* rock-salt zinc monoxide in #225: rigid-ion Morse (force field) relative energy vs. the wurtzite polymorph -57.01 meV atom⁻¹
* Lu3IrSiTe2 in #160: r²SCAN volume 24.4 A^3/atom
* NaCu3Co4O12 in Im-3, double counting: fixed, kelvin: 600: PBEsol+DMFT at 600 K with a fixed double counting relative DMFT spectral weight of the magnetic ions at the poorer gap edge (taken as 0 for no gap or a gap set by a wide band) 0.0 %
* CaMn2TeCl4 in P-3m1: r²SCAN μ_0M (r2SCAN) 0.00 T
* CsAuSn2Sb in I4mm: r²SCAN calculated density 7.55 g/cm3, cohesion energy 2.93 eV per atom, electronic DOS g(EF) 0.23 per eV per atom
* Mo2ReS3Se3 in #8, two-dimensional structure, number of layers: 2: PBE+D3(BJ) cleavage energy 0.62 J/m^2
* pyrite-type MgSe2 in Pa-3: r²SCAN net magnetization 0.00 Bohr magnetons per atom
* BaAcSbO4 in #107: r²SCAN calculated Eg 1.55 eV
* HfTaN2 in P-3m1: AM05 N(E) within ~0.2 eV of EF 0.401 states/eV per atom, Fermi velocity averaged over the Fermi surface 5.001 10⁵ m/s
* copper, at p = 4 GPa: MACE-MPA-0 (machine-learned potential) volume 11.7 A^3/atom; vs measured: Cu (Fm-3m) at ambient pressure: volume 11.83 Å³/atom (diffraction)
* CaAlSiH in #156: r2SCAN+rVV10 calculated density 2.31 g/cm3, decomposition energy (negative if stable) 4 meV atom⁻¹, cohesion energy 3.76 eV per atom
* MoRuSi in F-43m: LDA enthalpy of formation -0.24 eV per atom
* Sr5CaNb2O8 in I4/mmm: SevenNet-l3i5 (machine-learned potential) volume 15.3 A^3/atom
* Ti8Ge in #189: r²SCAN volume 16.9 A^3/atom
* Ca2PI in #166: PET-OMat-S (machine-learned potential) volume 30.0 A^3/atom; vs measured: volume 29.75 Å³/atom (diffraction)
* OsGa2Ge in #136: r²SCAN volume 17.9 A^3/atom
* palladium diantimonide in #58: r2SCAN, for the best-conducting or the mean polarisation ħω_p of the lowest plasmon (most conductive polarisation or polarisation average) 16.31 eV
* MoMn2FeB in #63: r²SCAN calculated density 7.51 g/cm3, decomposition energy (negative if stable) 54 meV atom⁻¹, cohesion energy 4.78 eV per atom, electronic DOS g(EF) 0.52 per eV per atom
* tetrafluorogermane in #217: rev-vdW-DF2 enthalpy of formation -2.39 eV per atom
* SrF2 in P4/nmm: r²SCAN calculated density 4.63 g/cm3, decomposition energy (negative if stable) 81 meV atom⁻¹, cohesion energy 5.34 eV per atom; vs measured: SrF2 (Fm-3m): density 4.24 g/cm³ (293 K), cohesive energy 5.306 eV per atom
* K6Lu5VO12 in R3m: r2SCAN+U calculated density 6.17 g/cm3, decomposition energy (negative if stable) 60 meV atom⁻¹
* Pb3GeTe4 in R3m: r2SCAN+rVV10 electron band mass 0.33 m_0
* MgCdPb2O4 in P4mm: r2SCAN+rVV10 electron band mass 0.36 m_0
* Sc2InN3 in #164: GW (G₀W₀@PBE) calculated Eg 2.02 eV
* AgTiS2 in #164: PET-MAD-S 1.6 (machine-learned potential) volume 17.5 A^3/atom
* Cs2BeSiO4 in #216: r2SCAN+rVV10 net magnetization 0.00 Bohr magnetons per atom
* Nb2Se3 in #11: r²SCAN calculated density 6.80 g/cm3, cohesion energy 5.09 eV per atom, electronic DOS g(EF) 0.40 per eV per atom; vs measured: density 7.012 g/cm³ (Mo2S3 type, X-ray density, X-ray diffraction)
* BPSe4 in #82: PBE electron band mass 0.85 m_0
* Cs2MnSnTe4 in #121: PBE enthalpy of formation -0.57 eV per atom
* AuInO2 in #166: vdW-DF-cx calculated density 9.70 g/cm3, decomposition energy (negative if stable) 48 meV atom⁻¹
* KPd2Se3 in #164: optB86b-vdW volume 25.1 A^3/atom
* cubic boron monoarsenide: r²SCAN net magnetization 0.00 Bohr magnetons per atom